First-principles data

crystal, space group, system, functional, remark, result, observed
NaPaKr2Cl6, #164, -, DD-r2SCANH with spin-orbit coupling, -, offset of the lowest direct gap above the band gap computed with DD-r²SCANH 0.00 eV, -
YTaC2, #166, -, PBEsol with the coupling to phonons, -, electronic heat capacity coefficient γel 2.13 mJ/(mol K²), -
HfTi2N3, #139, -, PET-OMAD-S (machine-learned potential), -, lowest zone-center optical phonon frequency (negative if imaginary) 154.4 1/cm, -
NdTaO4 (neodymium tantalate), #15, -, r2SCAN meta-GGA, -, density ρ 8.11 g/cm³; decomposition energy ΔEd (compound minus competing phases) -61 meV atom⁻¹, -
LaNi2P2, I4/mmm, -, revPBE, -, computed VBM–CBM gap 0.00 eV, "band gap 0 eV (metallic, no gap)"
M'-type lutetium tantalate, -, -, r2SCAN meta-GGA, -, atomic volume 11.9 Å³/atom, volume 11.92 Å³/atom (diffraction)
ordered Sn0.25Si0.75O2, #47, "under biaxial strain of +2% in the (001) plane, other dimensions fixed", PBEsol+D3, -, computed VBM–CBM gap 2.32 eV, -
Sr2NbO3N, #71, -, HSE06 hybrid DFT, -, computed lowest direct bandgap 1.20 eV; density ρ 5.37 g/cm³; decomposition energy ΔEd (compound minus competing phases) 49 meV atom⁻¹, -
ZrMnRu2, #225, -, r2SCAN meta-GGA, -, density ρ 9.32 g/cm³; decomposition energy ΔEd (compound minus competing phases) 50 meV atom⁻¹; E_coh per atom 5.75 eV/atom; D(EF) 0.67 per eV per atom, -
ZrPtGe, #216, -, MACE-MPA-0 (machine-learned potential), -, lowest zone-center optical phonon frequency (negative if imaginary) 171.2 1/cm, -
Cs2CrVCl6, #12, -, r2SCAN+U, the magnetic order is undecided, maximum local magnetic moment 3.43 μ_B; saturation magnetization 0.04 T; min(E_non-FM) − EFM -69 meV per magnetic atom, -
AcSn2Br7, #6, -, r2SCAN+rVV10, -, density ρ 5.38 g/cm³; decomposition energy ΔEd (compound minus competing phases) 27 meV atom⁻¹; E_coh per atom 3.54 eV/atom, -